| Element | Atomic electron affinity (eV) |
|---|---|
| iodine | 3.06 |
| europium | 0.12 |
| bismuth | 0.94 |
| copper | 1.24 |